Simulation summary

crystal, space group, case, method, remark, result, experimental value
KNi2S2, I4/mmm, -, r2SCAN meta-GGA, -, Bader partial charge averaged over K sites 0.81 e; Bader partial charge averaged over Ni sites 0.53 e; Bader partial charge averaged over S sites -0.94 e, -
NaSr3Cl7, Cmcm, -, r2SCAN + spin-orbit coupling, -, SOC-induced valence-band spin splitting 0.00 meV; spin-splitting parameter α of the valence band 0.00 eV Å; spin splitting of the conduction band 0.00 meV; k-linear conduction-band spin-splitting coefficient 0.00 eV Å, -
Ba2Zn6Sn3, P-62m, -, r2SCAN meta-GGA, -, Zn–Zn nearest-neighbor distance 2.50 Å; first-neighbor distance r(Zn–Sn) 2.71 Å; first-neighbor distance r(Ba–Sn) 3.53 Å, -
Hf5Te4, I4/m, -, HISS, -, electronic density of states near the Fermi level (within about 0.4 eV) 0.429 states/eV per atom, -
pyrochlore thallium niobate, -, (3 3 1) face, DFT (PBEsol), -, γ_surf 0.69 J/m², -
Li2PbNpCl8, P-1, -, r2SCAN+rVV10, -, neptunium site moment 2.85 Bohr magnetons, -
CoPtNi3Al3, P4mm, -, MS-PBEl, -, theoretical energy gap 0.00 eV, -
Mg3SeS2, Cc, -, HSE06 hybrid DFT, -, theoretical energy gap 4.08 eV, -
Y6Sb2Te3Se, C2/m, -, r2SCAN+rVV10, -, density of states at the Fermi energy 0.37 per eV per atom, -
ordered Cs1.5Na0.5Mo0.5W0.5O4, P3m1, -, PET-OMat-S (machine-learned potential), without LO-TO splitting, maximum zone-center phonon frequency (no LO-TO splitting) 878 cm-1, -
C16H12N4S2, P-1, -, r2SCAN+rVV10 shifted to the HSE06 gap, -, "theoretical optical absorption onset relative to Eg 0.14 eV; E_onset (direct absorption, α = 10/μm) 3.31 eV; α at 589 nm (direct transitions only) 0.00 per μm; photovoltaic efficiency limit of a 0.5 μm film from direct optical transitions 6.1 %", -
NiCu, P63/mmc, "(10-10) face, 8.6 Å thin film", DFT (PBEsol), -, work function φ 5.05 eV, -
Sr2Rh5Cu12, R-3m, -, r2SCAN meta-GGA, -, mean atoms-in-molecules (AIM) basin volume for Sr 17.1 Å3; mean atoms-in-molecules (AIM) basin volume for Rh 16.3 Å3; mean atoms-in-molecules (AIM) basin volume for Cu 13.8 Å3, -
La4Pd7Au, P-1, -, r2SCAN meta-GGA, -, density of states at the Fermi energy 0.44 per eV per atom, -
Pd2Pt3In2, C2/m, -, r2SCAN meta-GGA, -, elastic modulus c44 39.4 GPa; elastic modulus c55 33.5 GPa; elastic modulus c66 57.5 GPa; elastic modulus c15 -24.2 GPa; elastic modulus c25 8.9 GPa; elastic modulus c35 16.5 GPa, -
K2MnH9, P-62m, -, r2SCAN meta-GGA, -, cell volume per atom 10.9 Å^3/atom, -
CuFeCrS4, P4122, -, HSE06 hybrid DFT, -, theoretical energy gap 0.21 eV, -
ordered NiGa0.8Al0.2, P4/mmm, -, r2SCAN meta-GGA, -, "unscreened Drude plasma energy 7.07 eV; minimum principal-axis bare plasma energy ħω_p,min 6.80 eV; lowest volume plasmon energy Ep 17.83 eV; solar absorptivity of the opaque material 39 %; T_vis of a 10 nm film 36 %; width of the hyperbolic region 0.00 eV", -
LaYCuZn, F-43m, -, r2SCAN meta-GGA, -, "CIELAB lightness L* 74; CIELAB a* (+ red, − green) 6; CIE 1976 b* coordinate 0.00; chroma in the CIE L*a*b* colour space 6", -
Li4Ca2MgSi2N6, C2/m, -, r2SCAN meta-GGA, -, principal EFG component Vzz at the Si site 2.78 ×10²¹ V/m²; η of the EFG at Si 0.41, -
LiYAuIn, F-43m, -, PET-OMat-S (machine-learned potential), -, bulk modulus B 73 GPa, -
Ti2NbIn2, C2/m, -, r2SCAN meta-GGA, -, cell volume per atom 19.1 Å^3/atom, -
KTl2CdBr5, Cmc21, -, r2SCAN+rVV10, -, band center ε_4d − E_VBM of occupied Cd states -7.64 eV; Br 4p electron count per atom (filled states) 5.5; band center ε_4p − E_VBM of occupied Br states -1.71 eV, -
HgGa2S2, Pbca, -, r2SCAN+rVV10, -, cell volume per atom 23.8 Å^3/atom, -
EuPSe3, P21/c, -, r2SCAN+rVV10, -, √⟨u²⟩ per Cartesian component for Eu at 298 K 0.119 Å; √⟨u²⟩ per Cartesian component for P at 298 K 0.099 Å; √⟨u²⟩ per Cartesian component for Se at 298 K 0.115 Å, -
VZn2Al, P4/mmm, -, PBEsol+DMFT, -, highest long-lived on-site d-electron moment in the paramagnetic (PM) phase 0.308 Bohr magnetons; instantaneous d-shell moment (maximum over sites) 1.951 Bohr magnetons; effective mass enhancement 1.341, -
ScIn3, I4/mmm, -, r2SCAN meta-GGA, -, cell volume per atom 23.0 Å^3/atom, ScIn3 (Pm-3m): volume = 22.18 Å³/atom (diffraction)
amorphous La52Hf48 oxide, -, -, r2SCAN+rVV10, a learned potential made the glass, ε∞ 4.21; static dielectric constant (electronic + ionic) 22.6, -
Pt9Cu3B5, P-62m, -, r2SCAN + spin-orbit coupling, "The undoped crystal's own electrons and holes change the coefficient by 10 μV/K or more up to 10²¹ per cm³ at 300 K, up to 10²¹ at 600 K and up to 10²¹ at 900 K, and the second set's often at heavier doping and lower temperature too. Those values, of which some even have their sign reversed, hang on the overlap, and on giving electrons and holes the same relaxation time. r2SCAN can close a real gap. HSE06 gives these bands no gap", undoped electrical conductivity over relaxation time at room temperature 170 ×10¹⁸ per Ω m s; undoped electrical conductivity over relaxation time at 600 K 180 ×10¹⁸ per Ω m s; undoped electrical conductivity over relaxation time at 900 K 180 ×10¹⁸ per Ω m s, -
magnesium sulfite (MgSO3), P21/c, -, r2SCAN meta-GGA, -, principal EFG component Vzz at the Mg site 1.67 ×10²¹ V/m²; η of the EFG at Mg 0.55; absolute value of the nuclear quadrupole coupling constant of magnesium 8.04 MHz; frequency of the uppermost Mg NQR line 2.29 MHz; principal EFG component Vzz at the S site -21.8 ×10²¹ V/m²; η of the EFG at S 0.04, -
K3VO3S, P21/m, "Si on V's site, in the growth that favours it most", r2SCAN with HSE06 band edges, -, charge-state +1 formation energy (EF at the VB maximum) 2.71 eV; charge-state -1 formation energy (EF at the VB maximum) 2.94 eV, -
C14H18Cl2N2, C2, -, r2SCAN+rVV10, -, principal EFG component Vzz at the N site 2.48 ×10²¹ V/m²; η of the EFG at N 0.31; absolute value of the nuclear quadrupole coupling constant of nitrogen 1.23 MHz; frequency of the uppermost N NQR line 1.01 MHz; principal EFG component Vzz at the Cl site -3.52 ×10²¹ V/m²; η of the EFG at Cl 0.10, -